## Cu2MgZrO4 (P2/m)
the Bethe-Salpeter equation (on r²SCAN's bands) results
lowest singlet exciton binding energy from the Bethe–Salpeter equation: 0.268 eV
energy of the first bright exciton relative to the lowest singlet exciton: 0.000 meV

## Pr2Hf2O7 (Fd-3m, No. 227)
HSE06 results
remark: 4f levels left out
computed direct gap Eg^dir: 5.66 eV
bandgap calculated with spin–orbit coupling (SOC): 5.57 eV

## Ge3Si (P3m1), -4.5% biaxial strain in the (0001) plane, other dimensions held
Tersoff (force field) results
elastic strain energy: 63.67 meV/atom
mean in-plane normal stress in the tension-positive convention: -11.35 GPa

## CuAuSn (I4/mmm, No. 139)
PBEsol results
E_f: -0.1 eV per atom

## Sn3GeSe8 (P-3m1), sheet, 2 layers
PBE+D3(BJ) results
cleavage energy: 0.4 J m-2

## ScP2 (P6/mmm, No. 191)
SCAN results
average DOS within approximately ±0.2 eV of the Fermi level: 0.433 states/eV per atom
average electron speed at the Fermi level: 8.766 10⁵ m/s

## ε-GaSe, two-dimensional crystal, 3-layer stack
SevenNet-l3i5+D3(BJ) (machine-learned potential) results
cleavage energy: 0.3 J m-2

## B2 IrAl, under 10 GPa pressure
PET-OMAD-S (machine-learned potential) results
modulus of rigidity (Hill average): 133.7 GPa
E_VRH: 345.4 GPa
elastic stiffness coefficient c11: 419.9 GPa
elastic stiffness coefficient c12: 204.3 GPa
elastic stiffness coefficient c44: 154.4 GPa
Poisson's ratio (Voigt–Reuss–Hill average): 0.292

## rock-salt SrTe (Fm-3m, No. 225), +2.4% (110) biaxial strain
PBEsol results
density: 4.805 g/cc
mean distance to the closest neighbouring atom: 3.317 Å
d_min(Sr–first shell): 3.317 Å
maximum distance from Sr to its first-shell neighbors: 3.382 Å
strain perpendicular to the (110) plane: -1.592 %
expt.: unstrained SrTe (rock-salt, Fm-3m): density = 4.83 g/cm³

## hcp Y (P63/mmc)
LDA results
lowest optical phonon frequency at Γ (imaginary shown as negative): 85.96 cm-1

## HMnO2 (P21/c, No. 14), +3% strain along the [100] axis, no transverse cell relaxation
PET-OMat-S (machine-learned potential) results
elastic strain energy: 4.350 meV/atom
uniaxial stress (tension positive): 5.179 GPa

## Zr4CN3 (R-3m), wavelength: 800, thickness: 10
PBEsol results
plasma energy (minimum over polarisation directions): 6.12 eV
intermediate principal plasma energy normalized to the largest: 1
reflectivity at 800 nm: 93 %
plasmonic FOM (−Re ε/Im ε) at 800 nm: 6.28
CIELAB lightness: 77
color coordinate a*: 13

## MgCdSn (F-43m, No. 216)
r2SCAN results
density: 5.61 g/cc
ΔE vs. competing phases: 84 meV/atom
cohesive energy per atom: 2.06 eV per atom
density of states at the Fermi energy: 0.22 per eV per atom

## Hf3GeO8 (P1, No. 1)
r2SCAN results
static dielectric constant κ: 16

## Li5BiS4 (R3m, No. 160)
r²SCAN+rVV10 results
cell volume per atom: 18 A^3/atom

## FrLaO2 (P63/mmc, No. 194)
r2SCAN results
static dielectric constant κ: 22

## zinc-blende GaAs (F-43m), -1.5% biaxial strain in the (111) plane
GFN1-xTB (tight binding) results
cell volume per atom: 24 A^3/atom
expt.: unstrained GaAs (F-43m): volume = 22.59 Å³/atom (diffraction)

## ZnSiN2 (R3m, No. 160), (11-20) face, 6.1 Å thick
PBE results
γ_surf: 1.0 J m-2

## Sr2TeO (P4/mmm)
PBE results
remark: doubtful: the cell and its end members may not have kept one structure
energy relative to the composition-weighted average of SrO and SrTe in their Fm-3m forms: 572.0 meV/atom

## Ra2IrH4 (Immm, No. 71)
r2SCAN results
cell volume per atom: 21 A^3/atom

## Mg3PAs (Pmm2, No. 25), (001) in-plane biaxial strain of +3%, no out-of-plane cell relaxation
PBEsol results
remark: doubtful
static dielectric constant κ: 15

## Li3Cu (Pm-3m, No. 221)
r2SCAN results
magnetic moment: 0.0 Bohr magnetons per atom

## Cs4I3Br (Im-3m, No. 229)
PET-OMAD-S (machine-learned potential) results
cell volume per atom: 44 A^3/atom

## MgMnCu4H (F-43m, No. 216)
r2SCAN results
E_f: 0.0 eV per atom

## InAl2P2As (I-4m2, No. 119)
revPBE results
computed minimum direct band gap: 1.835 eV

## TiHfCN (P4/mmm)
r2SCAN results
cell volume per atom: 11 A^3/atom

## CsNbMoO6 (Ima2, No. 46)
r²SCAN, of the electrons alone, at long wavelengths results
index of refraction (n): 2.232
optical anisotropy Δn: 0.177

## ZnBr3Cl (P21/m, No. 11)
r2SCAN results
clamped-ion dielectric permittivity ε(∞): 3.96

## Cs2AgScCl6 (Fm-3m, No. 225)
r²SCAN+rVV10 results
E_f: -2.2 eV per atom

## BaBiO2Cl (Cmcm)
r²SCAN+rVV10 results
magnetic moment: 0.0 Bohr magnetons per atom

## CaCl2F8 (P4/nbm, No. 125)
r2SCAN results
cell volume per atom: 17 A^3/atom

## K2IrInH6 (Fm-3m, No. 225)
r²SCANh results
computed direct gap Eg^dir: 1.63 eV
bandgap calculated with spin–orbit coupling (SOC): 1.60 eV
density: 4.76 g/cc
ΔE vs. competing phases: 74 meV/atom